Computed values

At the GGA-PBEsol level, cubic BeTe (space group F$\bar{4}$3m) (uniaxially strained by +0.5% along [111]) shows an a-axis lattice constant of 5.613 angstrom, a density of 5.130 g/cm3, a ⟨d$_{NN}$⟩ of 2.429 angstrom, a minimum first-shell coordination distance d$_{min}$ of Te of 2.429 angstrom, a maximum first-shell bond length around tellurium of 2.435 angstrom and a strain averaged over the two transverse directions of -0.086 %. When unstrained BeTe (zincblende, F-43m) is measured, a = 5.63 Å and the density is 5.09 g/cm³ (calculated density).
According to PW91, monoclinic Al$_{2}$AsGa$_{2}$In$_{2}$Sb$_{5}$ (space group Cm) (near pair) (remark: doubtful: it includes the strain energy of another functional's geometry) has a pair interaction energy (negative = attractive) of -0.224 eV.
At the r²SCAN level, triclinic Be$_{4}$Gd$_{7}$LaO$_{16}$ (space group P1) shows a volume of 11.6 A^3/atom.
According to GGA-PBE, cubic PtSnZr (space group F$\bar{4}$3m) has a density of 10.21 g/cm3, an energy relative to competing phases of -199 meV atom⁻¹ and a cohesive energy of 5.99 eV per atom.
At the GW (G₀W₀@PBE) level, 2H-CGe (+1% (0001) biaxial strain) shows a calculated energy band gap of 2.98 eV.
According to GGA-PBEsol, WTaCSi (space group P3m1) (remark: doubtful) has an ab-plane electron-phonon resistivity at room temperature of 74.74 μΩ·cm, a c-axis electron-phonon resistivity at room temperature of 63.00 μΩ·cm, a λ$_{ep}$ of 0.962 and an electron mean free path at room temperature of 1.906 nm.
According to r²SCAN, orthorhombic AsMnRh (space group Pnma) has a density of 8.55 g/cm3, an energy relative to competing phases of 9 meV atom⁻¹, a cohesive energy of 4.36 eV per atom and a density of states at the Fermi level of 0.65 per eV per atom.
According to PBE+D3(BJ), a neutral Sb-on-Al antisite (next to 4 Sb) in Ga3Al2As2Sb3 (space group Cm) (30-atom cell) has a total spin moment per cell of 0.000 μB and a maximum local spin moment of 0.000 μB.
According to PET-OMat-S (machine-learned potential), TaVMoC2 (space group R3m) has a lowest Γ-point phonon frequency excluding acoustic modes (imaginary reported as negative) of 100.5 cm⁻¹.
According to PBE+D3(BJ), a sheet of GaS (space group P63mc) (3 layers) has an energy of cleavage of 0.29 J/m^2.
According to r²SCAN, Gd3MgH8 (space group Pm-3m) has a net magnetization of 1.86 μB/atom.
According to GGA-PBE, ScCoSi (space group Fmmm) has a heat of formation of -0.38 eV per atom.
At the DD-r2SCANH with spin-orbit coupling level, tetragonal GeLi$_{2}$PbS$_{4}$ (space group I$\bar{4}$2m) shows a calculated energy band gap of 2.49 eV. Measurements on GeLi2PbS4 (I-42m) find a band gap of 2.41 eV.
According to r²SCAN, hexagonal OsSi$_{3}$Th$_{2}$ (space group P6/mmm) has a net magnetization of 0.00 μB/atom.
According to LDA, NaYS2 (space group R-3m) has a volume of 21.2 A^3/atom. In the lab, NaYS2 (R-3m) shows a volume of 22.49 Å³/atom (302 K, diffraction).
According to r2SCAN+rVV10, orthorhombic CuLiTe$_{2}$ (space group Pmm2) has a spin polarization of the current (negative for minority spin) of 0.0 %, an RMS Fermi velocity v$_{F}$,rms of 7.28 10⁵ m/s, a lowest intraband plasma frequency over all polarization directions of 1.49 eV, a resistivity × mean free path (ρλ) of 17.6 10⁻¹⁶ Ω m², a resistivity–mean free path product along the most favorable axis of 8.5 10⁻¹⁶ Ω m² and a product of bulk resistivity and mean free path along the least favourable axis of 79.2 10⁻¹⁶ Ω m².